formula, space group, system, theory, remark, result, experiment
ScTiN2, "Pmmn, no. 59", "Zr_Ti center, 1/8 substitution", TPSS, doubtful: it includes the strain energy of another functional's geometry, energy of substitution -0.06 eV, -
Cs2SnBr6, P-3m1, -, r²SCAN+rVV10, -, magnetic moment per atom 0.00 μ_B/atom, -
InGa2SbBi2, "P3m1, no. 156", -0.75% biaxial strain parallel to (0001), r²SCAN+D3(BJ), -, volume per atom 32.3 Å³/atom, -
Na3ScBr6, "P21/c, no. 14", -, r²SCAN+rVV10, -, E_form -1.85 eV per atom, -
TaNbC, "P3m1, no. 156", 1:1 superlattice, DFT (PBEsol), -, bulk modulus B0 254 GPa, -
Sr2SnB6S12, "R-3, no. 148", -, HSE06 hybrid DFT, -, calculated band-gap energy 2.39 eV, -
InGa2P2As, "Imm2, no. 44", "(010) face, 8.0 Å thick layer", revTPSS, doubtful: it includes the strain energy of another functional's geometry, surface energy γ 0.61 J/m2, -
MgZnGe2O6, R3, "Au substituting for Zn, 1 in 4", DFT (PBEsol), -, total spin moment ms of the cell 0.998 Bohr magnetons; largest atomic spin magnetic moment 0.496 Bohr magnetons, -
Ta2Pt3S8, Pbam, -, HSE06 hybrid DFT, -, calculated direct band gap 1.41 eV, -
orthorhombic perovskite CdSnO3, -, [010] axis strained uniaxially by +0.75%, r2SCAN meta-GGA, -, "directionally averaged hole effective mass (harmonic mean) 1.987 m_e; energy relative to the unstrained structure 0.397 meV per atom; uniaxial stress (+ tensile, − compressive) 1.655 GPa", -
PaAu2Al2, "I4/mmm, no. 139", -, DFT (PBEsol), -, magnetic moment per atom 0.00 μ_B/atom, -
hexagonal NiSb, -, pressurized to 10 GPa, PET-OMat-S (machine-learned potential), -, volume per atom 16.2 Å³/atom, NiSb (P63/mmc) at ambient pressure: volume 17.28 Å³/atom (diffraction)
CuC4N3, "Ima2, no. 46", -, "r²SCAN, of the electrons alone, at long wavelengths", -, refractive index 1.976; linear birefringence 0.523, -
GaReCl8, Cmcm, -, r²SCAN+rVV10, -, crystallographic density Dx 3.46 g/cm3; E_hull (compound itself excluded from the hull) 3 meV per atom; energy of cohesion 3.21 eV per atom, -
ScSeBr, "Pmmn, no. 59", -, HSEsol, -, calculated direct band gap 2.37 eV; crystallographic density Dx 4.07 g/cm3; E_hull (compound itself excluded from the hull) 1 meV per atom, -
Ba4Nb2O9, "P-3m1, no. 164", -, HSE06 hybrid DFT, -, E_form -2.94 eV per atom, -